formula	symmetry	case	theory	remark	mean atomic volume [A^3/atom]	measured
Cu2MnTeO6	R3, rhombohedral	-	r2SCAN+U	-	10.9	-
Pb3CdSnS5	R3m, rhombohedral	-	HSE	-	24.8	-
Ag2SiO3	P212121, orthorhombic	uniaxially strained by -0.8% along [010]	GGA-PBEsol	-	13.2	unstrained Ag2SiO3 (P212121): volume 13.35 Å³/atom (diffraction)
Na2CeUTe4	P2/m, monoclinic	-	r2SCAN+rVV10	-	33.2	-
MnFe2Al	Fm-3m, cubic	-	r²SCAN	not the ground state	12.4	-
AgNbO3	C2/m	-	r²SCAN	-	14.2	AgNbO3 (Pbcm): volume 12.15 Å³/atom (292 K, diffraction)
Sc4C5	Pbam	-	r²SCAN	-	12.8	-
Rb2PuO2Br4	C2/m, monoclinic	-	r2SCAN+rVV10	-	29.9	-
Ca16Mg12Ga	Cm	-	r²SCAN	-	32.2	-
FePt2Mn	Cmmm, orthorhombic	-	r²SCAN	-	14.5	-
Nb5Ga2As	I4/mcm, tetragonal	-	r²SCAN	-	16.8	-
Cd4HgSe2Te3	R3m, rhombohedral	at 4 GPa	GAM	-	32.4	-